DFT results

Formula, Space group, expt., Theory, Remark, Result
Ag3AsO4, R3c, -, r2SCAN+SOC, "The undoped crystal's own electrons and holes change the coefficient by 10 μV/K or more up to 10¹⁸ per cm³ at 300 K, up to 10²⁰ at 600 K and up to 10²⁰ at 900 K, and the second set's often at heavier doping and lower temperature too. Those values, of which some even have their sign reversed, hang on the gap, and on giving electrons and holes the same relaxation time. r2SCAN usually makes a gap too narrow. HSE06 gives these bands a gap of 1.40 eV", "undoped conductivity over relaxation time (a, 300 K) 0.0026 ×10¹⁸ per Ω m s; undoped conductivity over relaxation time (a, 600 K) 0.27 ×10¹⁸ per Ω m s; undoped conductivity over relaxation time (a, 900 K) 1.5 ×10¹⁸ per Ω m s; undoped conductivity over relaxation time (c, 300 K) 0.0034 ×10¹⁸ per Ω m s; undoped conductivity over relaxation time (c, 600 K) 0.35 ×10¹⁸ per Ω m s; undoped conductivity over relaxation time (c, 900 K) 2.0 ×10¹⁸ per Ω m s"
"GaAsP (P fraction 0.1875)/GaAs, (001) orientation, at the in-plane lattice constant of GaP₀.₈₇₅Sb₀.₁₂₅", -, -, HSE06+SOC, -, electron barrier from the first layer into the second -0.093 eV; hole barrier from the first layer into the second -0.118 eV; calculated first layer's gap 1.636 eV; calculated second layer's gap 1.425 eV
hexagonal Cr₃Fe₃SiAs₂, "P6̄2m, no. 189", -, r²SCAN, -, nearest neighbours (Fe–Si) 2.34 Å; nearest neighbours (Fe–As) 2.40 Å; nearest neighbours (Cr–Si) 2.47 Å
triclinic Au₂InSbSe₄, "P1, no. 1", -, r2SCAN+rVV10, -, bulk modulus 23 GPa
orthorhombic Sc₂PtCuGa₄, "Amm2, no. 38", -, r²SCAN, -, plasma frequency 3.37 eV; rms Fermi velocity 4.82 ×10⁵ m/s; resistivity times mean free path 23.8 ×10⁻¹⁶ Ω m²; lowest plasma frequency 2.35 eV; highest plasma frequency 3.94 eV; resistivity times mean free path along best axis 17.7 ×10⁻¹⁶ Ω m²
CaMgRh, P-62m, -, r²SCAN, -, mean Bader charge (Ca) 1.29 e; mean Bader charge (Mg) 1.36 e; mean Bader charge (Rh) -2.65 e
1T-titanium diselenide, -, "plasma energy = 0.992 eV (single crystal, in the basal plane, 300 K, Drude-Lorentz fit to infrared reflectance)", r2SCAN+rVV10, -, plasma frequency 1.64 eV; rms Fermi velocity 3.64 ×10⁵ m/s; resistivity times mean free path 76.4 ×10⁻¹⁶ Ω m²; lowest plasma frequency 0.62 eV; highest plasma frequency 1.96 eV; resistivity times mean free path along best axis 56.2 ×10⁻¹⁶ Ω m²
tetragonal NaAgCdGeO₄, "I4̄, no. 82", -, HSE, -, calculated smallest direct gap 2.347 eV